DFT results

We ran rVV10 on F1 I2 K1 Sn1 (P21/m, no. 11) and found that its harmonic mean of the directional hole effective masses is 0.907 m_e, its G_Hill is 8.23 GPa, its Hill Young's modulus EH is 21.22 GPa and its Poisson's ratio (Voigt–Reuss–Hill average) is 0.289. We ran DFT-r2SCAN on an In substitutional on W in huanzalaite (MgWO4) (substitution level 1/4) and found that its calculated widest gap in the density of states around EF is 2.432 eV and its calculated E_LUMO − E_HOMO is 0.030 eV. As measured, MgWO4 (P2/c) has an optical gap of 4.17 eV (at an unstated temperature, by ultraviolet–visible spectroscopy, on a sample made by solid-state reaction). When scheelite-type LuVO4 (I41/a, no. 88) is calculated with DFT-r2SCAN, the stiffness coefficient c16 is 29.8 GPa. We ran PET-OMat-S (machine-learned potential) on NbCu4 (I4/m) and found that its C11 is 189.3 GPa, its C12 is 129.1 GPa, its C13 is 121.4 GPa, its C33 is 194.3 GPa and its C44 is 34.73 GPa. We ran r2SCAN+U on Cr3 O8 Sr2 (P-1, no. 2) (T = 600 K) and found that its frequency below which phonons contribute 50% of κL is 60 cm⁻¹ and its frequency below which phonons contribute 90% of κL is 206 cm⁻¹. When interstitial H in Bi1 Cu1 O8 W2 (P-1, no. 2) (at the allowed chemical potentials that minimize its formation energy) is calculated with r2SCAN with HSE06 band edges, the defect formation energy at the valence band maximum (q = +1) is -0.22 eV, the defect formation energy at the valence band maximum (q = 0) is 1.46 eV and the defect formation energy at the valence band maximum (q = -1) is 3.30 eV. We ran DFT-r2SCAN on ThNi2P2 (Pnma) and found that its modulus of elasticity in shear is 59.5 GPa, its modulus of elasticity in tension is 158 GPa, its ν is 0.33, its theoretical density is 8.62 g/cc, its bulk modulus −V(∂P/∂V) is 147 GPa and its universal anisotropy index A^U is 1.3. When Cr2 In1 O6 V1 (R3, no. 146) is calculated with r2SCAN+U, the electron occupation of the 3d subshell per vanadium atom is 3.1, the occupied V 3d band center relative to the valence band maximum is -2.07 eV, the electron occupation of the 2p subshell per oxygen atom is 5.0 and the occupied O 2p band center relative to the valence band maximum is -4.13 eV. When Bi2 Cu1 F8 (C2/m, no. 12) is calculated with DFT-r2SCAN, the frequency of the lowest Γ-point optical mode (negative values denote imaginary frequencies) is 67.19 cm⁻¹. When Mg7ZnV8O16 (P-1) is calculated with DFT-HSE06, the theoretical density is 4.85 g/cc. We ran DFT-r2SCAN on a dilute Au solute in HfTi7N8 (Fm-3m) (remark: it replaces N) and found that its solution energy at the solubility limit is 4.62 eV and its relaxation volume ΔV_rel is 16.5 Å³ per solute atom. We ran DFT-r2SCAN on Co5 Mn24 (P1, no. 1) and found that its stiffness coefficient c11 is 140 GPa, its stiffness coefficient c12 is 47.7 GPa, its stiffness coefficient c13 is 55.2 GPa, its stiffness coefficient c22 is 157 GPa, its stiffness coefficient c23 is 43.2 GPa and its stiffness coefficient c33 is 162 GPa.